α-NiS: calculated and measured properties

### Bulk modulus
| source | value | notes |
|---|---|---|
| rev-vdW-DF2 | 143 GPa | calculated |
| PBE0 | 109 GPa | calculated |
| PBEsol | 160 GPa | calculated |
| BLYP | 91.6 GPa | calculated |
| PBE | 137 GPa | calculated |
| OFR2 | 149 GPa | calculated |
| r2SCAN | 113 GPa | calculated |
| r2SCAN, Reuss's bound at 300 K | 108 GPa | calculated |
| HSE06 | 108 GPa | calculated |
| HSEsol | 120 GPa | calculated |
| RPBE | 93.8 GPa | calculated |
| PBE+U | 93.4 GPa | calculated |
| LDA | 175 GPa | calculated |
| r2SCAN+rVV10 | 117 GPa | calculated |
| measured | 156 GPa | NiAs type, isothermal, powder XRD |

### Néel temperature
| source | value | notes |
|---|---|---|
| r2SCAN linear response, Monte Carlo | 672 K | calculated |
| r2SCAN | 663 K | calculated |
| measured | 265 K | B8 (NiAs type) |
| measured | 263 K | B8_1 (NiAs type), quenched from 700 K, neutron diffraction |

### Band gap
| source | value | notes |
|---|---|---|
| WC | 0.00 eV | calculated |
| HSE03 | 0.00 eV | calculated |
| PBEsol+DMFT | 0.00 eV | calculated |
| PBE+D2 | 0.00 eV | calculated |
| r2SCANh | 1.90 eV | calculated |
| PBEsol | 0.00 eV | calculated |
| r2SCAN | 0.67 eV | calculated |
| HSE06 | 2.16 eV | calculated |
| SCAN | 0.00 eV | calculated |
| MS2 | 0.97 eV | calculated |
| vdW-DF3-opt2 | 0.00 eV | calculated |
| PBE+U | 1.36 eV | calculated |
| PBE | 0.00 eV | calculated |
| LDA | 0.00 eV | calculated |
| measured | 0.15 eV | hexagonal NiAs-type, low-temperature phase, single crystal, optical reflectivity |